Computed values

| Compound | Space group | System | measured | Functional | Remark | Result |
|---|---|---|---|---|---|---|
| B1 Co1 Mo1 | Pnma, orthorhombic | - | - | r2SCAN | - | electric field gradient V_zz at Mo -4.77 ×10²¹ V/m²; EFG asymmetry parameter η at the Mo site 0.32; absolute value of eQV_zz/h at the molybdenum nucleus 2.54 MHz; highest NQR transition frequency for Mo 0.747 MHz; electric field gradient V_zz at Co 2.41 ×10²¹ V/m²; EFG asymmetry parameter η at the Co site 0.45 |
| Ag2 Ca1 Cu2 Si4 Sr1 | C222, orthorhombic | - | - | mBEEF | - | volume 18.1 Å³/atom |
| NiMnSb(111) (F-43m)/Bi2O3(10-1) (P21/c) interface | - | - | - | r2SCAN+rVV10 with HSE06 band edges | this method failed a lab check: a barrier's change between two metals on one substrate | E_c − E_F at the interface 1.20 eV; E_F − E_v at the interface 1.86 eV |
| In1 Sb1 Se2 | R-3m, rhombohedral | - | - | r2SCAN+rVV10 | - | net magnetic moment μ 0.00 Bohr magnetons per atom |
| Ca1 N1 O2 Ta1 | I4/mcm, tetragonal | - | - | r2SCAN | - | E_hull 42 meV atom⁻¹; E_coh 6.73 eV per atom; mass density 7.30 g/cm^3; heat of formation with spin-orbit effects included -2.627 eV per atom |
| In0.5625Al0.25Ga0.1875As/InP heterojunction, (001) orientation, at the in-plane lattice constant of InP | - | - | - | HSE06 + spin-orbit coupling | - | conduction band offset E_c(InP) − E_c(In0.5625Al0.25Ga0.1875As) 0.080 eV; valence band offset E_v(In0.5625Al0.25Ga0.1875As) − E_v(InP) 0.322 eV; calculated band gap of In0.5625Al0.25Ga0.1875As 0.981 eV; calculated band gap of InP 1.384 eV |
| Be1 Cs2 F4 | Pnma, orthorhombic | mobile holes (h⁺) | - | r2SCAN + spin-orbit coupling | The holes are so heavy that they may hop rather than move in bands, which the calculation assumes | Seebeck coefficient α for a doping density of 1e+18/cm³ at 900 K 879 μV/K; Seebeck coefficient α for a doping density of 1e+19/cm³ at 900 K 681 μV/K; Seebeck coefficient α for a doping density of 1e+20/cm³ at 900 K 482 μV/K; Seebeck coefficient α for a doping density of 1e+21/cm³ at 900 K 284 μV/K |
| BaAl2Si2O8 | P-3 | (10-10) surface, ending in half a plane of BaO2 over AlSiO, from the bulk band edges | - | HSE06 | - | surface ionization potential (IP) 8.85 eV |
| C1 Mg1 Ta3 | Pm-3m, cubic | - | - | PBEsol | - | lowest optical-branch frequency at the BZ center (negative for an imaginary mode) 97.19 cm-1 |
| YFe4P2 | P42/mnm | - | - | r2SCAN | - | ħω_p 2.62 eV; RMS Fermi velocity 2.64 ×10⁵ m/s; product of resistivity and mean free path 22.4 ×10⁻¹⁶ Ω m²; lowest free-carrier plasma energy 2.15 eV; largest principal value of ω_p 3.37 eV; ρ_0λ along the best axis 15.9 ×10⁻¹⁶ Ω m² |
| La3 Ni7 Zn2 | R-3m, rhombohedral | - | - | r2SCAN | - | resistivity × MFP, worst axis 26.6 ×10⁻¹⁶ Ω m² |
| NaPb2BiSe4 | P2/m | - | - | r2SCAN+rVV10 | - | per-atom electron population of the occupied Se(4p) states 4.7; VBM-referenced center of mass of the occupied Se 4p partial DOS -2.28 eV |
| Np2 Pu1 Rb3 Te6 | P-31m, trigonal | - | - | r2SCAN+rVV10 | - | average QTAIM charge of Rb 0.78 e; average QTAIM charge of Np 1.68 e; average QTAIM charge of Pu 1.61 e; average QTAIM charge of Te -1.22 e |
| LiCa2C3H | P4/mbm | - | - | r2SCAN + spin-orbit coupling | - | a-axis electrical conductivity per relaxation time σ/τ of the undoped material at 900 K 0.00060 ×10¹⁸ per Ω m s; intrinsic σ/τ along c at 900 K 0.00024 ×10¹⁸ per Ω m s |
| Cr1 Se2 Sn1 | P1, triclinic | - | - | r2SCAN | - | E_hull 117 meV atom⁻¹; E_coh 3.47 eV per atom; mass density 5.45 g/cm^3; heat of formation with spin-orbit effects included -0.513 eV per atom |
| Ni1 Ru2 Ti1 | P4/mmm, tetragonal | - | - | HSE06 | - | lowest optical-branch frequency at the BZ center (negative for an imaginary mode) 123.7 cm-1 |
| Ni1 P1 Ti1 | Pnma, orthorhombic | - | - | WC | - | density of states within about 0.4 eV of the Fermi energy 0.672 states/eV per atom |
| In6 O12 Te1 | R-3, rhombohedral | - | - | r2SCAN | - | second-order elastic constant C11 251 GPa; second-order elastic constant C12 135 GPa; second-order elastic constant C13 124 GPa; second-order elastic constant C33 268 GPa; second-order elastic constant C44 80.5 GPa; second-order elastic constant C14 -17.8 GPa |
| Al1 Cs1 Ge1 Se3 | Cmcm, orthorhombic | - | - | r2SCAN+rVV10 shifted to the HSE06 gap | - | calculated absorption onset energy minus bandgap 0.19 eV; ideal solar cell efficiency η (thickness L = 0.5 μm, direct absorption) 26.8 % |
| As1 Ga1 In2 Sb2 | P3m1, trigonal | - | - | r2SCAN | - | lowest optical-branch frequency at the BZ center (negative for an imaginary mode) 25.57 cm-1 |
| PrCu3ScTc3O12 | R-3 | - | - | r2SCAN+U+rVV10 | - | bulk modulus K 224 GPa |
| Fe3 Ir1 Ni2 | Cmmm, orthorhombic | - | - | r2SCAN | - | size of the spin moment per iron atom with spin-orbit interaction included 2.97 μ_B |
| Co4 Ga3 Sc2 | C2/m, monoclinic | - | - | r2SCAN | - | per-atom electron population of the occupied Ga(4p) states 2.6; Ga 4p-band center vs. E_F (occupied states) -3.39 eV |
| fluorite-type HgF2 | - | - | volume 14.17 Å³/atom (diffraction) | r2SCAN+rVV10 | - | volume 14.0 Å³/atom |